[r²SCAN] LaAl2Sb (space group P4/mmm, No. 123): volume = 24 Å³ per atom
[r²SCAN] MoSi (space group P4/nmm, No. 129): volume = 14 Å³ per atom
[r²SCAN] VFe2Zn (space group Fm-3m): volume = 13 Å³ per atom
[r²SCAN] MnPt5Bi (space group P4/mmm, No. 123): volume = 18 Å³ per atom
[r²SCAN] GaAlP2 (space group Pmn21, No. 31): volume = 20 Å³ per atom
[r2SCAN+U] Ca3Fe2O6 (space group I4/mmm, No. 139): volume = 12 Å³ per atom
[r²SCAN] SrCa2Mg2In2 (space group R-3m, No. 166): volume = 31 Å³ per atom
[r²SCAN] MgZr5Rh6 (space group Immm): volume = 17 Å³ per atom
[rVV10] NbSnTeS2Se (space group Cm, No. 8): volume = 27 Å³ per atom
[r²SCAN] AgGaS2 (AGS) (space group P-4m2, No. 115): volume = 21 Å³ per atom; vs expt.: AgGaS2 (I-42d): volume 21.15 Å³/atom (diffraction)
[HSE06] La3YSc2Se3S3 (space group Cm, No. 8): volume = 23 Å³ per atom
[PBEsol] Zr3AlC (space group Pm-3m), +1% biaxial strain in the (001) plane: volume = 18 Å³ per atom